First-principles data

DFT-PBEsol predicts that ZrMgN₂ [R3̄m, No. 166] has a Fröhlich coupling constant for electrons of 0.78, a large-polaron binding energy E_p (electrons) of 60.5 meV, a high-frequency relative permittivity used in polaron modelling of 8.83, a static dielectric constant used in the polaron calculation of 48.3 and a ⟨ħω_LO⟩ of 76 meV. DFT-r2SCAN gives MgCrO4 [Cmcm] a magnetic moment per atom of 0.00 μB per atom. DFT-r2SCAN gives LaCsGeTe₄ [P2₁, No. 4] an atomic volume of 40.6 Å³/atom. DFT-PBE gives hcp Zn (+2.4% biaxial strain in the (0001) plane, other dimensions held) (remark: doubtful: the average over energy may be far from the value at the Fermi level itself, and can even change the other way) a density of states within about 0.2 eV of the Fermi energy of 0.208 states/eV per atom. DFT-PBEsol gives orthorhombic perovskite ScLaO₃ a wavenumber of the lowest-lying optical phonon at the Brillouin zone centre (negative if imaginary) of 90.21 cm^-1. DFT-PBEsol predicts that Al₂InAs₃ [I4̄m2, No. 119] has an atomic volume of 24.6 Å³/atom. TASK predicts that HfSiC₂ [P3m1, No. 156] has a harmonic mean of the directional hole effective masses of 1.069 m_0. MACE-MPA-0 (machine-learned potential) predicts that InB₂N₂P [I4̄m2, No. 119] (remark: doubtful: it relaxed to a cell whose proportions differ from the given one's by over 8%) has a wavenumber of the lowest-lying optical phonon at the Brillouin zone centre (negative if imaginary) of 124.8 cm^-1. DFT-r2SCAN predicts that AgCaSb [P6₃mc, No. 186] has an atomic volume of 25.0 Å³/atom. In experiments on AgCaSb (Pnma), the volume is 24.75 Å³/atom (diffraction). PBE+D3(BJ) predicts that a sheet of GeAsSe [Pnna, No. 52] (3 layers) has an energy of cleavage of 0.38 J m⁻². r2SCAN+U gives WAgF₈ [Pm, No. 6] a mass per unit volume of 5.04 g/cm3 and a ΔE vs. competing phases of 106 meV atom⁻¹. DFT-r2SCAN predicts that C54 TiSi₂ (at 4 GPa) has an atomic volume of 13.6 Å³/atom. When TiSi2 (Fddd) at ambient pressure is measured, the volume is 14.14 Å³/atom (diffraction). DFT-HSE06 gives MgSn4O2(BO3)2 [P-4] a calculated minimum direct band gap of 3.20 eV. r2SCAN+U gives ScCrO4 [I41/amd] a magnetic moment per atom of 0.17 μB per atom. DFT-PBEsol predicts that TiVHf₂N₄ [I4/mmm, No. 139] (remark: not the ground state) has an incompressibility of 266 GPa. DFT-PBEsol gives SrZn2Ge2 [I4/mmm] a density of states within about 0.2 eV of the Fermi energy of 0.230 states/eV per atom. DFT-r2SCAN gives Ti₃NaTeS₄ [P2₁/m, No. 11] a maximum magnetic moment on an individual atom of 0.54 Bohr magnetons, a net magnetization of 0.06 T, a spin polarization ratio at the Fermi energy (absolute value) of 83 % and a magnetic energy difference ΔE = E_other − E_FM (lowest-energy other order) of 6 meV per magnetic atom. DFT-r2SCAN gives CsCl-type CdCa a density of states within about 0.2 eV of the Fermi energy of 0.599 states/eV per atom, a ⟨v_F⟩ of 7.876 10⁵ m/s, a modulus of rigidity (Hill average) of 21.14 GPa, an aggregate Young's modulus Y (VRH) of 52.71 GPa, an elastic constant C11 of 49.67 GPa and an elastic constant C12 of 27.26 GPa. DFT-r2SCAN predicts that Mg₂CuI₂Br₃ [P2₁/m, No. 11] has a mass per unit volume of 4.08 g/cm3, a ΔE vs. competing phases of 17 meV atom⁻¹ and a cohesion energy of 2.96 eV/atom. DFT-PBEsol predicts that Pt-site Ga (GaPt) (next to 6 Cu and 6 Pt) in Cu₃Pt₂Ir [P3m1, No. 156] (25% Ga) has a density of states within about 0.4 eV of the Fermi energy of 0.781 states/eV per atom and a maximum site-projected spin moment of 0.004 Bohr magnetons. DFT-PBEsol predicts that AlInPAs [Pmm2, No. 25] (-1% biaxial strain in the (001) plane) has a Poisson's ratio ν_H in the Hill approximation of 0.293, a longitudinal acoustic velocity (polycrystalline average) of 5.258 km s⁻¹, a speed of sound (shear waves, polycrystal) of 2.843 km s⁻¹ and a θ_D^el of 328.5 K. PET-MAD-S 1.6 (machine-learned potential) predicts that O3-RhNaO₂ (+3% biaxial strain in the (0001) plane, other dimensions held) has an E_strain of 19.10 meV atom⁻¹ and a direction-averaged in-plane stress σ_ip (positive for tension) of 8.994 GPa. DFT-r2SCAN gives NbTaC [P3m1, No. 156] (remark: without LO-TO splitting) a highest Γ-point phonon frequency of 635 cm^-1. DFT-r2SCAN gives chalcopyrite ZnSiP2 [I-42d] a calculated band gap of 1.55 eV. As measured, it has a band gap of 2.07 eV (chalcopyrite, 298 K, pseudodirect, possibly indirect). revPBE gives the (11-20) surface of In3P2Sb [P3m1] (6.5 Å film) (remark: doubtful: it includes the strain energy of another functional's geometry) a surface formation energy of 0.39 J m⁻². DFT-r2SCAN predicts that Al₄Ba₄Si₄H₃ [P3m1, No. 156] has a formation enthalpy of -0.52 eV/atom. r2SCAN+rVV10, against HSE06's band edges gives H at an interstitial site (Hᵢ) in MgLu₂Te₄ [Fd3̄m, No. 227] a donor ionization energy ΔE_D from the conduction band edge of 0.60 eV, a H_i acceptor level above the VBM of 0.76 eV and an ionization energy of the deepest defect level, measured from the nearer band edge of 0.60 eV. PET-OMAD-S (machine-learned potential) gives InI [Cmcm, No. 63] (remark: without LO-TO splitting) a highest Γ-point phonon frequency of 88 cm^-1. DFT-PBE gives 3C-SiC [F-43m] a calculated band gap of 1.38 eV. Experiment gives it a band gap of 2.39 eV (3C). rVV10 predicts that cubic TaKO₃ (-4.5% uniaxial strain along [001], other dimensions held) has a calculated band gap of 2.18 eV. As measured, unstrained TaKO3 (perovskite, Pm-3m) has a band gap of 3.5 eV. rev-vdW-DF2 predicts that Li2Ba2AcN3 [P3m1] has a mass per unit volume of 5.49 g/cm3, a ΔE vs. competing phases of 38 meV atom⁻¹ and a density of states at the Fermi level of 0.48 per eV per atom. DFT-PBEsol predicts that ordered In₀.₅Al₀.₅Sb [Cm, No. 8] (-2% uniaxial strain along [001]) has a calculated smallest direct gap of 0.493 eV.